Calculated properties

[r²SCAN] BaEu4Y4 (I4/mmm): transverse speed of sound in a polycrystal = 1.496 km/s, elastic Debye temperature = 146.4 K
[r²SCAN] Ni2MnMg3 (Fd-3m, #227): bulk modulus = 76 GPa
[r²SCAN+rVV10] C8H5NO3 (P21/c): energy above hull = 441 meV/atom, cohesive energy = 5.23 eV/atom, density = 1.60 g/cm³
[r²SCAN+rVV10] MoV3S8 (Cm, #8): rms displacement at 298 K (V, a) = 0.095 Å, rms displacement at 298 K (V, b) = 0.066 Å, rms displacement at 298 K (V, c) = 0.066 Å, rms displacement at 298 K (Mo, a) = 0.087 Å, rms displacement at 298 K (Mo, b) = 0.062 Å, rms displacement at 298 K (Mo, c) = 0.064 Å
[GGA-PBEsol] zinc-blende ZnS (F-43m), -1% biaxial strain in the (111) plane: volume = 19.0 Å³ per atom [experiment: unstrained ZnS (F-43m): volume = 20.51 Å³/atom (diffraction)]
[r²SCAN with HSE06 band edges] cuspidine-type Ga2Pr4O9, substitutional Mg impurity at the Ga site, 4e position (0.15, 0.19, 0.62), grown under conditions most conducive to this defect (remark: further charges may be stable): formation energy with Fermi level at valence band top (charge 0) = 1.77 eV, formation energy with Fermi level at valence band top (charge -1) = 3.00 eV
[a Pourbaix diagram (r²SCAN+rVV10, with tabulated energies of ions and oxides)] ordered ZnSe0.5S0.5 (P-4m2, #115), pH: 7: driving force to decompose in water at pH 7 and 1.23 V = 3.21 eV per atom, share of its atoms other than O and H that dissolve or leave as gas at pH 7 and 1.23 V = 100 %, volume of the solids with oxygen that it turns into at pH 7 and 1.23 V, over its own = 0.0
[PET-OMat-S (machine-learned potential)] SnHgLi2SeTe3 (Cm, #8), +2.4% uniaxial strain parallel to [010]: lowest optical phonon at the zone centre (negative if imaginary) = 33.56 cm⁻¹
[GGA-PBEsol] Ga26TlSbAs26 (F-43m, #216): energy of formation = -0.28 eV per atom
[r²SCAN+U+rVV10] CuCaSrO2I2 (P4nc, #104): barrier to sliding = 0.32 meV/Å², barrier to sliding, at the harder gap if there are two = 0.32 meV/Å²
[r²SCAN] BaLa2BeO5 (P21/c): electron Frohlich coupling = 4.51, electron polaron binding = 295 meV, hole Frohlich coupling = 4.01, hole polaron binding = 261 meV, mean longitudinal polar phonon = 61 meV
[PET-OMat-S (machine-learned potential)] Pb2In4AgLiSr2 (Amm2, #38): shear modulus (Hill average) = 15.19 GPa, Young's modulus (Hill average) = 39.58 GPa, Poisson's ratio (Hill average) = 0.303, longitudinal speed of sound in a polycrystal = 2.814 km/s, transverse speed of sound in a polycrystal = 1.497 km/s, elastic Debye temperature = 163.0 K
[r²SCAN] Al20Ti2Y (Fd-3m, #227): bulk modulus = 95 GPa
[r²SCAN with HSE06 band edges] alpha-NaFeO2-type HfSrN2, substitutional Mn impurity at the Hf site (remark: further charges may be stable): transition level above valence band (0/-1) = 1.17 eV, transition level below conduction band (0/-1) = 0.02 eV
[r²SCAN] Tl2CdIn3F12 (R-3m): calculated band gap with spin-orbit coupling = 0.00 eV
[r²SCAN with HSE06 band edges] orthorhombic Sr2Si (Pnma, #62), Si interstitial: unpaired electrons (charge +2) = 0.00, unpaired electrons (charge +1) = 1, unpaired electrons (charge 0) = 0.00, unpaired electrons (charge -1) = 1
[r²SCAN] MgCaSe2 (P4/mmm, #123): isochoric specific heat at 298 K = 0.427 J/(g K)
[r²SCAN] Cu3Si (C2/m, #12): elastic constant (C44) = 71.7 GPa, elastic constant (C55) = 64.8 GPa, elastic constant (C66) = 52.0 GPa, elastic constant (C15) = 19.2 GPa, elastic constant (C25) = 19.1 GPa, elastic constant (C35) = -34.4 GPa
[r²SCAN+rVV10] MnAgCs2Se4 (Fddd, #70): mean Bader basin volume (Cs) = 38.6 Å³, mean Bader basin volume (Ag) = 22.2 Å³, mean Bader basin volume (Mn) = 11.7 Å³, mean Bader basin volume (Se) = 36.2 Å³
[r²SCAN] Al2Ti(116) surface (I41/amd, #141), Al2Ti-terminated, with Al2Ti beneath: tensile surface stress averaged over directions = 2.1 N/m
[r²SCAN] Sr6O5S (C2/m, #12): volume = 18.9 Å³ per atom
[r²SCAN] WC-type NbN (P-6m2), -3% uniaxial strain along [11-20]: lowest optical phonon at the zone centre (negative if imaginary) = 526.5 cm⁻¹
[rVV10] Bi2OS2 (P4/nmm) (remark: without LO-TO splitting): top optical phonon = 446 cm⁻¹
[r²SCAN] HfO2 (Pca21, #29), substitutional Al impurity at the Hf site neighboring a substitutional Si impurity at the Hf site: metastable transition level above valence band (-1/-2) = 4.52 eV, metastable transition level above valence band (-2/-3) = 4.26 eV